Simulation summary

formula	symmetry	case	method	remark	result	experiment
R-3m GeSb2Te4(0001)/Fd-3m Si(111), fit 2	-	-	r2SCAN+rVV10	-	minimum atom–atom distance between film and substrate 2.63 Å	-
C4H5CdClN2O3	P21/c	-	r2SCAN+rVV10	-	minimum O–H interatomic distance 0.97 Å; minimum N–H interatomic distance 1.02 Å; minimum C–H interatomic distance 1.08 Å; minimum C–O interatomic distance 1.26 Å; nearest-neighbour spacing d(N–N) 1.33 Å; minimum C–N interatomic distance 1.34 Å	-
Sr2InGaSe5	Cmc21	-	HSE06	-	theoretical minimum direct energy gap 2.09 eV; theoretical E_g^SOC 1.91 eV; theoretical SOC-corrected minimum direct gap 1.99 eV	-
BaAsF	Cmcm	biaxial ε_∥ = +2%, (001) plane	PET-MAD-S 1.6 (machine-learned potential)	-	lowest optical phonon frequency at Γ (imaginary shown as negative) 60.67 cm^-1	-
iridium(III) iodide (IrI3)	R-3	193Ir Mössbauer spectrum	r2SCAN+rVV10	-	Ir Mössbauer shift δ (w.r.t. Ir metal) -1.47 mm/s	-
BaZrF6	R-3	-	HSE06	-	theoretical band gap 8.96 eV	-
SrOs2O8	C2/m	-	r2SCAN+rVV10	-	layer exfoliation energy 24.2 meV/Å^2; energy cost per atom of exfoliating a layer 82 meV/atom; exfoliation energy without layer relaxation 32.1 meV/Å^2	-
Ti3InS6(11-20) surface	R-3	11.6 Å thick	HSE06	-	near-Fermi-level density of states (DOS, window half-width ≈ 0.2 eV) 0.286 states/eV per atom	-
Cu6FeSnS8	F-43m	-	r2SCAN	-	electric field gradient V_zz at Cu -0.84 ×10²¹ V/m²; η_Q(Cu) 0.22; Cu quadrupolar coupling magnitude 4.46 MHz; highest-frequency Cu NQR line 2.25 MHz; electric field gradient V_zz at Fe 0.00 ×10²¹ V/m²; electric field gradient V_zz at Sn 0.00 ×10²¹ V/m²	-
Pbca ZnSb(010)/P63/m Ba4Ta2O9(10-10)	-	-	r2SCAN+rVV10	-	W_sep 0.41 J/m²; minimum atom–atom distance between film and substrate 1.88 Å; interfacial dipole 1.66 eV	-
zincblende beryllium polonide	-	-	r2SCAN	-	bulk modulus B_0 51 GPa	-
amorphous La28.8Al11.2O60	-	-	r2SCAN+rVV10	a learned potential made the glass	ion-clamped dielectric constant 3.91; ε_static 22.8	-
SrMgPtZn2	Imm2	-	r2SCAN	-	Mg quadrupolar coupling magnitude 4.46 MHz; highest-frequency Mg NQR line 1.19 MHz	-
CH6N2OS	P21/c	-	r2SCAN+rVV10	-	mean atoms-in-molecules (AIM) basin volume for C 6.6 Å3; mean atoms-in-molecules (AIM) basin volume for H 2.7 Å3; mean atoms-in-molecules (AIM) basin volume for O 18.3 Å3; mean atoms-in-molecules (AIM) basin volume for N 16.1 Å3; mean atoms-in-molecules (AIM) basin volume for S 28.9 Å3	-
ScZr2	I4/mmm	-	HSE06	doubtful	Fermi velocity averaged over the Fermi surface 2.537 10⁵ m/s	-
Sr2Cr2O7	C2/m	-	r2SCAN+U	-	n(Cr 3d) per atom summed over filled states 3.9; occupied Cr 3d band centre relative to the VBM -4.83 eV; n(O 2p) per atom summed over filled states 4.9; occupied O 2p band centre relative to the VBM -3.86 eV	-
Bi2Te2Se on In2Se3-tet	-	-	r2SCAN+rVV10	-	binding energy between the layers 12.80 meV/Å^2; interlayer distance 3.566 Å	-
I-42d CuBS2(101) on I-43d Bi4Ge3O12(110)	-	-	r2SCAN+rVV10	-	W_sep 0.98 J/m²; minimum atom–atom distance between film and substrate 1.91 Å; interfacial dipole -0.15 eV	-
SrYbAsI	R3m	-	r2SCAN+rVV10	-	V/N 31.7 Å³ per atom	-
ScFe2GeC	Cmcm	-	r2SCAN	-	stiffness coefficient c11 184 GPa; stiffness coefficient c12 116 GPa; stiffness coefficient c13 99.3 GPa; stiffness coefficient c22 232 GPa; stiffness coefficient c23 89.4 GPa; stiffness coefficient c33 282 GPa	-
magnesium antimonide (Mg3Sb2)	R-3c	-	r2SCAN+rVV10	-	basal-plane hole effective mass 1.5 m₀; hole effective mass along c 0.14 m₀	Mg3Sb2 (P-3m1): hole mass 0.9 m_e (single crystal, in the basal plane, 20 K, ARPES band curvature along Gamma-K), hole mass 0.16 m_e (single crystal, along c, 20 K, ARPES band curvature along Gamma-A)
CeNiGa	Pnma	-	r2SCAN	-	n(Ce 5d) per atom summed over filled states 2.5; centroid of the occupied Ce 5d PDOS (E_F = 0) -2.34 eV; n(Ce 4f) per atom summed over filled states 1.1; centroid of the occupied Ce 4f PDOS (E_F = 0) -0.44 eV; n(Ni 3d) per atom summed over filled states 8.8; centroid of the occupied Ni 3d PDOS (E_F = 0) -1.95 eV	-
ZrRhGe(010) surface	Pnma	8.0 Å thick	r2SCAN	-	E_vac − E_F 4.31 eV	-
Mn2InGa	P4/mmm	keeping the Ti2InGa lattice	HISS	-	net magnetization 2.11 Bohr magnetons per atom	-